Within DFT-r2SCAN, Ga₁₀PtLa₂ [I4/mmm] is found to have an atomic volume of 20 Å^3/atom.
Re₄WTi₅ [P4/mmm] (at 4 GPa) was studied in r²SCAN+SOC, where its atomic volume equals 15 Å^3/atom.
Hg₃ZnPd₄La₂ [C222] was studied in DFT-PBEsol, where its atomic volume equals 21 Å^3/atom.
PtTi₂ [I4/mmm] was studied in DFT-PBEsol, where its atomic volume equals 16 Å^3/atom.
Within DFT-r2SCAN, RuSbAs [P2₁/c] is found to have an atomic volume of 19 Å^3/atom.
Mg2CdHgSe4 [I-4] was studied in DFT-HSE06, where its atomic volume equals 28 Å^3/atom.
V3B4 [Immm] (-1% uniaxial strain along [100]) was studied in SOGGA11, where its atomic volume equals 9 Å^3/atom. In the lab, unstrained V3B4 (Immm) shows a volume of 8.62 Å³/atom (295 K, diffraction).
LiN₃ [R-3m] was studied in DFT (LDA), where its atomic volume equals 10 Å^3/atom.
Co₆NS₈ [Cm] (no spin) was studied in DFT-r2SCAN, where its atomic volume equals 14 Å^3/atom.
Within DFT-r2SCAN, SnNi₄As₃ [P-6m2] is found to have an atomic volume of 15 Å^3/atom.
Within DFT-PBEsol, ZnMgCu₇Ca₃ [R3m] is found to have an atomic volume of 16 Å^3/atom.
Al₄Ni₂RhIr [R-3m] was studied in DFT-r2SCAN, where its atomic volume equals 13 Å^3/atom.
Rh₂Y₃ [P4/mbm] was studied in DFT-r2SCAN, where its atomic volume equals 23 Å^3/atom.
Within PBEsol+D3, In2Al2N3As [Cmm2] (at 4.5 GPa) is found to have an atomic volume of 15 Å^3/atom.
Within DFT-r2SCAN, Mg3B7O13Br [F-43c] is found to have an atomic volume of 9 Å^3/atom.
Within DFT-HSE06, SrZn2F6 [P-31m] is found to have an atomic volume of 14 Å^3/atom.
Within DFT-HSE06, GaLiSi [P6₃/mmc] is found to have an atomic volume of 19 Å^3/atom. In experiments on GaLiSi (F-43m), the volume is 18.83 Å³/atom (diffraction).
In₈Ag₈AsTe₇S₇I [P1] (no spin) was studied in HSEsol, where its atomic volume equals 28 Å^3/atom.
Within r²SCAN+rVV10, Ag₃K₂RbP₂ [R-3m] is found to have an atomic volume of 26 Å^3/atom.
Within DFT (LDA), delta-WN [P-6m2] (+1.5% uniaxial strain along [0001]) is found to have an atomic volume of 10 Å^3/atom. In experiments on unstrained WN (P-6m2), the volume is 10.23 Å³/atom (diffraction).
Within DFT-r2SCAN, pyrochlore Ru₂Dy₂O₇ is found to have an atomic volume of 12 Å^3/atom.
Within PET-MAD-S 1.6+D3(BJ) (machine-learned potential), Zn₂CdMgO₄ [I-42m] is found to have an atomic volume of 13 Å^3/atom.
Within DFT-r2SCAN, Co₄Nb₅Ge [C2/m] is found to have an atomic volume of 14 Å^3/atom.
Within DFT-r2SCAN, ZnAg₃Ba₃ [C2/m] is found to have an atomic volume of 33 Å^3/atom.